1. CsTl2Cl3 in P-3m1: r²SCAN formation energy -1.52 eV/atom
2. NaFe4S4 in Cmmm: r²SCAN+rVV10 density 3.55 g/cm³, energy above competing phases 34 meV/atom, cohesive energy 4.31 eV/atom, states at Fermi level 0.04 per eV per atom
3. Sr3MgPbSn in Pmc2_1: r²SCAN with spin-orbit coupling share of the conduction edge's spins on one axis in r2SCAN 91 %, valley splitting of the valence edge in r2SCAN 0.000 meV
4. NbMoN2 in Imm2: PET-MAD-S 1.6 (machine-learned potential) lowest optical phonon at the zone centre (negative if imaginary) 197.7 cm⁻¹
5. YTh3 in R-3m: r²SCAN formation energy 0.03 eV/atom
6. α-Ti(10-11) surface in P6_3/mmc: r²SCAN surface energy 2.12 J/m2; vs lab value: Ti (P63/mmc): mean surface energy = 1.7 J/m²
7. Na2Cu4S3 in C2/m, +1.2% biaxial strain in the (010) plane: r²SCAN (remark: doubtful: the gap is so narrow that the bands may be crossed or inverted) calculated smallest direct gap 0.035 eV
8. TlSbAs2O6 in P-3m1: HSE calculated least direct gap 3.17 eV
9. NbTiMo2 in Cmmm: GGA-PBEsol Poisson's ratio (Hill average) 0.352, longitudinal speed of sound in a polycrystal 5.872 km/s, transverse speed of sound in a polycrystal 2.802 km/s, elastic Debye temperature 373.6 K
10. zinc-blende SiGe, -2.4% biaxial strain in the (001) plane: PET-OMat-S (machine-learned potential) volume 21.3 Å³/atom
11. La4Bi3 in I-43d: r²SCAN+rVV10 density 8.19 g/cm³, energy above competing phases 16 meV/atom, cohesive energy 4.64 eV/atom, states at Fermi level 0.68 per eV per atom
12. Cs2RbI3 in P-3m1: HSE06@PBE calculated band gap 4.73 eV
13. Fe3Pd4Te in I4/mmm: a learned potential, on a structure that the potential relaxed and DFT didn't volume by a learned potential, on a structure that it relaxed and DFT didn't 14.76 Å³ per atom, formation energy by a learned potential, on a structure that it relaxed and DFT didn't -0.045 eV per atom, energy above rivals by a learned potential, on a structure that it relaxed and DFT didn't 160 meV per atom
14. gamma-CuI in F-43m: GLLB-SC hole mass (harmonic mean over directions) 0.402 m_e; vs lab value: hole mass = 1.4 m_e (γ)
15. tetragonal PbTiO3 in P4mm: GGA-PBEsol volume 12.6 Å³/atom; vs lab value: volume = 12.66 Å³/atom (90 K, diffraction)
16. CaCu4Al in Cmmm: r²SCAN width of the hyperbolic range of photon energy 0.00 eV, chroma C* 15, lightness L* 88, redness a* 0.00, yellowness b* 15, least plasma energy over polarisations 5.59 eV
17. VIBr in Pna2_1: r²SCAN largest atomic moment 2.60 μB, magnetisation 0.41 T, lead of parallel spins over the best other order 5.9 meV per magnetic atom
18. LuGaF6 in P4_2/mcm: r²SCAN static dielectric constant 13.9
19. Li2Y2Co15 in P1: r²SCAN calculated band gap 0.00 eV
20. half-Heusler HfPtSn: r²SCAN+rVV10 shear modulus 75 GPa, Young's modulus 194 GPa
21. Ca(SCN)2 in Immm: r²SCAN density 1.95 g/cm³, cohesive energy 5.15 eV/atom
22. TlNbWO6 in Imma: r²SCAN volume 15.5 Å³/atom
23. Zr2PTe in P63/mmc, no spin: r²SCAN formation energy -1.37 eV/atom
24. YNiSi2 in Cmcm: GGA-PBE net magnetic moment 0.00 μB/atom
25. LaReSi in P4/nmm: GGA-PBE formation energy -0.41 eV/atom
26. MnFeAl2 in I4/mmm: r²SCAN formation energy -0.29 eV/atom
27. HgPSe2S in P-1: r²SCAN, averaged at 300 K mean hole mass 0.92 mₑ
28. Mg3Ag in Fm-3m: r²SCAN density 3.83 g/cm³, energy above competing phases 46 meV/atom, cohesive energy 2.08 eV/atom, states at Fermi level 0.25 per eV per atom
29. ScZrCo2 in Fm-3m, double counting: fixed, kelvin: 600: PBEsol+DMFT at 600 K with a fixed double counting, paramagnetic paramagnet's gap by DMFT 0.0 eV, mass enhancement by DMFT 1.7, electronic heat capacity coefficient γ by DMFT, per formula unit 17.0 mJ/(mol K²), paramagnet's largest lasting local moment along one axis by DMFT 0.4 μB, largest instantaneous local moment along one axis by DMFT 1.47 μB
30. MnFe2Ni9 in P-3m1: SevenNet-0 (machine-learned potential) shear modulus (Hill average) 58.20 GPa, Young's modulus (Hill average) 157.6 GPa, elastic constant C11 274.0 GPa, elastic constant C12 143.7 GPa, elastic constant C13 126.3 GPa, elastic constant C33 277.7 GPa
31. CaMgNiAl3 in Cmcm: r²SCAN density 3.03 g/cm³, energy above competing phases 31 meV/atom, cohesive energy 3.59 eV/atom, states at Fermi level 0.34 per eV per atom
32. Li2BeO2 in C2/c: r²SCAN volume 7.7 Å³/atom